First-principles data

Compound  Symmetry  Functional  Vibrational entropy (50 K) [J/(mol K)]  Vibrational entropy (100 K) [J/(mol K)]  Vibrational entropy (200 K) [J/(mol K)]  Vibrational entropy (298 K) [J/(mol K)]  Vibrational entropy (600 K) [J/(mol K)]  Vibrational entropy (1000 K) [J/(mol K)]  experiment
C7H7NO6Zn  C2/c, monoclinic  r2SCAN+rVV10  22  73  172  257  471  680  -
double perovskite Sr2InSbO6  -  r²SCAN  15  61  152  226  381  503  -
Cu2O  I41/amd  r²SCAN  14.4  37.5  72.0  96.3  144.0  181.2  Cu2O (Pn-3m): standard entropy 92.4 J/(mol K) (298 K)
CaPdTeO6  P-31c, trigonal  r²SCAN  9.0  34.2  96.3  153.9  285.3  393.3  -
LiCaAs  Pnma  r²SCAN  6.0  24.9  60.0  85.5  135.0  172.5  -
rhombohedral NaAsF6  -  r²SCAN  30.4  70.4  141.6  198.4  319.2  416.8  -
Ca6Se5S  C2/m, monoclinic  r2SCAN+rVV10  32  126  288  398  601  754  -
MnP2O6  C2/c, monoclinic  r2SCAN+U  12.6  40.5  100.8  151.2  270.0  372.6  -
stibivanite (VSb2O5)  C2/c, monoclinic  r2SCAN+U  20.8  56.8  124.8  180.0  299.2  396.0  -
InAlAs2  R3m, rhombohedral  r2SCAN+rVV10  16.8  45.6  94.8  130.0  196.4  246.8  -
NpPS4  I41/acd  r²SCAN  22.8  62.4  129.0  177.6  273.6  348.0  -
Ca2Cu3O5  Cmmm, orthorhombic  r²SCAN  11  52  144  220  377  500  -
olivine FePO4  Pnma  r2SCAN+U  3.6  18.6  55.8  90.0  170.4  240.0  FePO4 (P3121): standard entropy 122.2 J/(mol K) (298.15 K, PPMS calorimetry)
SnGeS2  Pmc21, orthorhombic  r2SCAN+rVV10  21.6  54.8  108.0  144.4  211.6  262.4  -
Ba3TiNb2O9  P-3m1, trigonal  r2SCAN+U  21  81  214  327  562  747  -
La2SiO4(CO3)  P-1, triclinic  r²SCAN  15  56  139  206  355  483  -
MnSc2CrO6  P21/c, monoclinic  r2SCAN+U  5  27  95  160  308  429  -
CaTi2O5  Pbam, orthorhombic  r²SCAN  5.6  27.2  85.6  139.2  257.6  354.4  -
MgV2O5  Cmcm, orthorhombic  r2SCAN+U  7.2  29.6  85.6  136.0  251.2  347.2  -
CaAsP  C2, monoclinic  r²SCAN  7.8  28.8  66.0  92.4  142.5  180.3  -
I-phase Cu2MoS4  -  r2SCAN+rVV10  23.1  65.8  143.5  201.6  315.0  402.5  -
W2OF8  P1, triclinic  r2SCAN+U+rVV10  37  97  201  282  450  583  -
K2VBr2F4  Fmmm, orthorhombic  r2SCAN+U  49.5  123.3  234.0  310.5  458.1  570.6  -
MnGaTeO6  C2/c  r2SCAN+U  6.3  28.8  88.2  145.8  276.3  385.2  -
Ca2ZnMoO6  R3  r²SCAN  12  51  137  209  361  483  -
CaV2O4  P21/c, monoclinic  r2SCAN+U  2.1  16.8  65.1  112.7  217.0  302.4  -
La2ScGaO6  P21/c  r²SCAN  14  53  141  214  369  492  -
ZnSc2Se4  Fd-3m, cubic  r²SCAN  25.2  83.3  178.5  242.9  361.2  449.4  -
Bi2MgHfO6  P21/c, monoclinic  r²SCAN  28  78  173  249  406  529  -
BaGa2O4  P63, hexagonal  r²SCAN  18.2  53.2  116.9  166.6  272.3  357.7  -
CrB-type YSi  Cmcm  r²SCAN  3.0  14.8  38.4  55.8  89.0  114.0  -
hexagonal elpasolite Cs2NaAlF6  R-3m, rhombohedral  r²SCAN  35  97  204  285  445  569  -